Compound  Symmetry  Case  Theory  Remark  Result  observed
UVC<sub>2</sub>  Pnma, no. 62  -  r2SCAN+rVV10  -  density 11.01 g/cm³; energy above competing phases -47 meV/atom; cohesive energy 7.08 eV/atom; states at Fermi level 0.78 per eV per atom  -
Ca<sub>4</sub>CoO<sub>5</sub>  R-3m, no. 166  -  r2SCAN+U+rVV10  -  density 3.91 g/cm³; energy above competing phases 29 meV/atom  -
CsAgTe  Pmma, no. 51  -  r2SCAN+rVV10  -  volume 40 Å³/atom  -
cubic ZrO<sub>2</sub>  -  -  HSE06@PBE  -  calculated band gap 5.3 eV  band gap = 5.8 eV (cubic fluorite, indirect)
GaAs doped to 10^18.45 cm⁻³ with beryllium and grown at 900 °C with the anion chemical potential a fraction 0.4 of the way from the anion-poor to the anion-rich limit  -  -  VASP (PBEsol with hybrid band edges)  in holes, at the solubility limit  log10 of the doping limit per cm³ 19.99  -
TiV<sub>2</sub>O<sub>6</sub>  P4<sub>2</sub>/mnm, no. 136  -  r²SCAN  -  formation energy -2.8 eV/atom  -
AuCrSe<sub>2</sub>  R3m, no. 160  -  r2SCAN+rVV10  -  calculated least direct gap 1.01 eV  -
Ag<sub>2</sub>AuSn  Fm-3m, no. 225  -  r²SCAN  doubtful: it includes the strain energy of another functional's geometry  formation energy 0.1 eV/atom  -
YClF<sub>2</sub>  Cmcm, no. 63  -  r²SCAN  -  calculated band gap 5.6 eV  -
Li<sub>3</sub>Pd<sub>2</sub>Pt  R-3c, no. 167  -  r²SCAN  -  phonon-limited resistivity at 300 K along the best direction 3.11 μΩ cm  -
RbMgF<sub>3</sub>  R-3, no. 148  -  r2SCANh  -  formation energy -3.5 eV/atom  -
MnZnSb  P2<sub>1</sub>/m, no. 11  -  r²SCAN  -  density 7.07 g/cm³; states at Fermi level 0.35 per eV per atom  MnZnSb (ZrSiSe type, P4/nmm): density = 7.11 g/cm³ (refined occupancies Mn 0.889, Zn 0.942, X-ray diffraction)
Fe<sub>2</sub>SbO<sub>6</sub>  P2<sub>1</sub>, no. 4  -  r²SCAN  -  largest atomic moment 3.84 μB; magnetisation 0.00 T; lead of parallel spins over the best other order -112 meV per magnetic atom  -
Na<sub>2</sub>ZnH<sub>4</sub>  I-4, no. 82  -  r²SCAN  -  density 1.76 g/cm³; energy above competing phases 66 meV/atom; cohesive energy 2.02 eV/atom  -
K2NiF4-type K<sub>2</sub>CoF<sub>4</sub>  -  -  r2SCAN+U  -  density 3.29 g/cm³; energy above competing phases -4 meV/atom  density = 3.22 g/cm³
KSi<sub>2</sub>  P6<sub>3</sub>/mmc, no. 194  -  r²SCAN  -  formation energy 0.0 eV/atom  -
ilmenite-type NaNbO<sub>3</sub>  -  -  PBEsol  -  volume 13 Å³/atom  volume = 12.83 Å³/atom (diffraction)
BAsO<sub>4</sub>  I-4, no. 82  lattice fixed to that of BPO<sub>4</sub>  PBEsol  -  electron effective mass 0.63 m_e  -
VCoSi  F-43m, no. 216  -  PBEsol  -  lattice constant a 5.362 Å; density 5.945 g/cm³; mean distance to the nearest neighbour 2.322 Å  -
hcp Li  P63/mmc  -1% uniaxial strain along [11-20]  PBE  -  lowest optical phonon at the zone centre (negative if imaginary) 99.53 cm⁻¹  -
Co3ZnN  Pm-3m  -  phonons alone in PBEsol, with the spins held in order, at 300 K  -  phonon-limited resistivity at 300 K 38.04 μΩ cm; phonon-limited mean free path of electrons at 300 K 2.8 nm  -
SnSi<sub>5</sub>  I-4m2, no. 119  (001) in-plane biaxial strain of -1.5%  GFN1-xTB (tight binding)  -  energy relative to the unstrained cell 3.879 meV/atom; mean in-plane stress, positive in tension -1.788 GPa  -
TlCu<sub>3</sub>Se<sub>2</sub>  C2/m, no. 12  -  r2SCAN+rVV10  -  calculated band gap 0.2 eV  -
Cs<sub>2</sub>KPbF<sub>5</sub>  I4mm, no. 107  -  r²SCAN  -  density 4.97 g/cm³; energy above competing phases 7 meV/atom; cohesive energy 3.83 eV/atom  -
ZnCN<sub>2</sub>  I-42d, no. 122  -  HSE06  -  calculated least direct gap 5.34 eV  -
Sc<sub>3</sub>W<sub>2</sub>NiSi<sub>3</sub>  Amm2, no. 38  -  PBE  -  volume 16 Å³/atom  -
MnTlAs  P4/nmm  -  r2SCAN+rVV10  -  magnetic moment 0.0 μB/atom  -
Na<sub>2</sub>Mo<sub>2</sub>O<sub>7</sub>  P2<sub>1</sub>, no. 4  -  r2SCAN+rVV10  -  density 4.24 g/cm³; cohesive energy 5.29 eV/atom  Na2Mo2O7 (orthorhombic, Cmce): density = 3.53 g/cm³
hexagonal-diamond Ge  -  -  PBEsol  -  volume 23 Å³/atom  Ge (Fd-3m): volume = 22.63 Å³/atom (diffraction)
SrAgSb  P63/mmc  -  HSE06  -  calculated least direct gap 0.96 eV  -
HfMoC  P3m1, no. 156  -  PET-MAD-S 1.6 (machine-learned potential)  -  bulk modulus 211 GPa  -
Li<sub>7</sub>Mg  P-6m2, no. 187  -  PBE  -  formation energy 0.0 eV/atom  -